First-principles data

Y₄ScAu₅ in P4/mmm by DFT (r2SCAN) => volume 22.3 Å³/atom
Zn₅HgTe₆ in P1 by DFT (PBEsol) => onset of strong absorption (10 per μm) 1.652 eV, reflectance at 589 nm 48.34 %, refractive index at 589 nm 5.045, refractive index at 193 nm 1.055, extinction coefficient at 193 nm 2.146
Ba₃Nb₂O₅S₂ in I4/mmm by DFT (r2SCAN) => plasma frequency 2.99 eV, rms Fermi velocity 5.33 ×10⁵ m/s, resistivity times mean free path 29.6 ×10⁻¹⁶ Ω m², lowest plasma frequency 0.39 eV, highest plasma frequency 3.65 eV, resistivity times mean free path along best axis 19.8 ×10⁻¹⁶ Ω m²
KTaI6 in F-43m by r²SCAN+rVV10 => nearest neighbours (Ta–I) 2.75 Å, nearest neighbours (K–I) 3.98 Å
Ba₃GaSn₃ in C2/m by DFT (r2SCAN) => electrons per atom (filled shells, Ba 5p) 6.0, band centre from the Fermi level (filled shells, Ba 5p) -14.17 eV, electrons per atom (filled shells, Ga 4s) 1.3, band centre from the Fermi level (filled shells, Ga 4s) -6.35 eV, electrons per atom (filled shells, Ga 4p) 2.4, band centre from the Fermi level (filled shells, Ga 4p) -2.97 eV
C₅H₃ClCuN₂O₂ in Pc by r²SCAN+rVV10 shifted to the HSE06 gap => refractive index at 589 nm (at 48° from a) 1.79, refractive index at 589 nm (along b) 1.82, refractive index at 589 nm (at 30° from c) 1.95
marcasite-type osmium diantimonide, at T = 600 K by DFT (r2SCAN) => lattice thermal conductivity (a) 12 W/(m K), lattice thermal conductivity (b) 13 W/(m K), lattice thermal conductivity (c) 11 W/(m K)
Ca₂BiO₂(AsO₄) in Cmc2₁ by DFT (r2SCAN) => spontaneous polarisation 15.3 μC/cm², switching barrier upper bound 52.1 meV/atom, polar well depth upper bound 52.1 meV/atom, ideal switching field upper bound 64.0 MV/cm, non-polar reference's energy above the crystal 52.1 meV/atom
MgSn₂As₂ in R3̄m, non-spin-polarized by r²SCAN+rVV10 => density 5.76 g/cm³, cohesive energy 3.26 eV/atom, states at Fermi level 0.222 per eV per atom
BaSnSb in P6̄m2 by r²SCAN+rVV10 => permittivity at 633 nm (ε1) 4.6, permittivity at 633 nm (ε2) 17
Na5AuO2(CO3) in Pmm2 by DFT (r2SCAN) => energy above hull 32 meV/atom, cohesive energy 4.06 eV/atom, density 3.64 g/cm³, formation energy with spin-orbit coupling -1.507 eV/atom
La₂PdPt₃Sb₄ in P4̄m2 by DFT (r2SCAN) => states at the Fermi level per eV per atom of its element (La 5d) 0.34, states at the Fermi level per eV per atom of its element (La 4f) 0.080, states at the Fermi level per eV per atom of its element (Pd 4d) 0.20, states at the Fermi level per eV per atom of its element (Pt 5d) 0.17, states at the Fermi level per eV per atom of its element (Sb 5s) 0.024, states at the Fermi level per eV per atom of its element (Sb 5p) 0.22
BaRuF6 in P-1 by DFT (r2SCAN) => shear modulus 22.5 GPa, Young's modulus 57.3 GPa, Poisson ratio 0.27, density 5.14 g/cm³, hydrostatic bulk modulus 41.8 GPa, universal anisotropy index 0.66
ZnIr2S4 in Fd-3m by DFT (r2SCAN) => electron density of states mass 1.5 m_e, effective density of conduction states at 300 K 4.5e+19 per cm³, distance to the next conduction band 0.00 eV, hole mass 1.4 m_e, hole density of states mass 6.3 m_e, effective density of valence states at 300 K 4e+20 per cm³
MnIr3 in Pm-3m by DFT (r2SCAN) => interband ε2 (0.5 eV) 162, interband ε2 (0.75 eV) 105, interband ε2 (1 eV) 66, interband ε2 (1.25 eV) 51, interband ε2 (1.5 eV) 46, interband ε2 (2 eV) 31
vacancy-ordered double perovskite cesium hexaiodoplatinate(IV), -0.75% equibiaxial strain in (111) by DFT (PBEsol) => volume 39.5 Å³/atom; vs experiment: unstrained Cs2PtI6 (Fm-3m): volume 40.73 Å³/atom (diffraction)